Comparing methods with experiment: entropy at 300 K

cubic BaF2. Calculations give 95.43 J/(K mol BaF2) with PBEsol, 91.08 J/(K mol BaF2) with LDA and 98.94 J/(K mol BaF2) with PET-OMAD-S (machine-learned potential). Measurements give 96.39 J/(mol K) (standard entropy, 298.15 K, evaluated compilation).

rock-salt NaF. Calculations give 53.38 J/(K mol NaF) with PBE, 47.54 J/(K mol NaF) with LDA, 51.32 J/(K mol NaF) with PBEsol and 52.32 J/(K mol NaF) with PET-OMAD-S (machine-learned potential). Measurements give 51.3 J/(mol K) (standard entropy, villiaumite), 51.46 J/(mol K) (standard entropy, 298.15 K) and 51.21 J/(mol K) (standard entropy, 298 K).

LiHF2 (R-3m). Calculations give 66.2 J/(K mol LiHF2) with PBEsol and 67.68 J/(K mol LiHF2) with PET-OMAD-S (machine-learned potential). Experiment gives 71 J/(mol K) (standard entropy), 71.12 J/(mol K) (standard entropy, 298.15 K, National Bureau of Standards evaluation of calorimetric data) and 17 cal/(mol K) (standard entropy, 298 K).

CsCl-type CsBr (Pm-3m). Calculations give 115.2 J/(K mol CsBr) with PET-OMAD-S (machine-learned potential), 113.8 J/(K mol CsBr) with r2SCAN, 114.2 J/(K mol CsBr) with PBEsol and 108.3 J/(K mol CsBr) with LDA. In the lab it is 113.1 J/(mol K) (standard entropy, 298 K), 117 J/(mol K) (standard entropy, 298 K) and 113 J/(mol K) (standard entropy, 298 K).

cubic GaP. Calculations give 54.14 J/(K mol GaP) with PET-OMAD-S (machine-learned potential), 52.42 J/(K mol GaP) with PBEsol, 51.64 J/(K mol GaP) with LDA and 50.88 J/(K mol GaP) with r2SCAN. In the lab it is 54.89 J/(mol K) (standard entropy, zincblende, 298 K), 53.2 J/(mol K) (standard entropy, 298 K) and 52.3 J/(mol K) (standard entropy, cubic, 298 K).

bcc W. Calculations give 32.98 J/(K mol W) with PBEsol, 33.84 J/(K mol W) with PET-OMAD-S (machine-learned potential) and 33.6 J/(K mol W) with PBE. In the lab it is 33.5 J/(mol K) (standard entropy, bcc, 298 K), 7.8 cal/(mol K) (standard entropy, Na type (bcc), 298 K), 33.48 J/(mol K) (standard entropy, 298 K) and 33.47 J/(mol K) (standard entropy, 298.15 K).

Mn2B (I4/mcm). Calculations give 51.24 J/(K mol Mn2B) with PBEsol and 51.69 J/(K mol Mn2B) with PET-OMAD-S (machine-learned potential). Experiment gives 66.4 J/(mol K) (standard entropy, tetragonal, 298 K).

γ-CuI (F-43m). Calculations give 86.1 J/(K mol CuI) with LDA, 88.78 J/(K mol CuI) with PBEsol and 89.78 J/(K mol CuI) with PET-OMAD-S (machine-learned potential). Experiment gives 96.6 J/(mol K) (standard entropy, 298.15 K, from the low-temperature data reported by King et al.), 96.7 J/(mol K) (standard entropy, 298 K), 96.7 J/(mol K) (standard entropy, 298 K) and 97 J/(mol K) (standard entropy, 298 K).

α-Mg3Sb2. Calculations give 185.6 J/(K mol Mg3Sb2) with PET-OMAD-S (machine-learned potential) and 185.6 J/(K mol Mg3Sb2) with PBEsol. Measurements give 136.7 J/(mol K) (standard entropy, 298 K) and 31.15 cal/(mol K) (standard entropy, α, 298 K).

Ni2B (I4/mcm). Calculations give 62.28 J/(K mol Ni2B) with PBEsol and 62.28 J/(K mol Ni2B) with PET-OMAD-S (machine-learned potential). Measurements give 66.3 J/(mol K) (standard entropy, tetragonal, 298 K).

NaCl-type RbBr. Calculations give 103 J/(K mol RbBr) with LDA, 108.8 J/(K mol RbBr) with PET-OMAD-S (machine-learned potential), 108.2 J/(K mol RbBr) with PBEsol and 111.5 J/(K mol RbBr) with PBE. Measurements give 110 J/(mol K) (standard entropy, 298.15 K, evaluated compilation).

PtS (P42/mmc). Calculations give 59.68 J/(K mol PtS) with PET-OMAD-S (machine-learned potential), 56.32 J/(K mol PtS) with PBEsol and 55.94 J/(K mol PtS) with r2SCAN. Experiment gives 55.06 J/(mol K) (standard entropy, 298 K) and 55.1 J/(mol K) (standard entropy, cooperite, 298.15 K).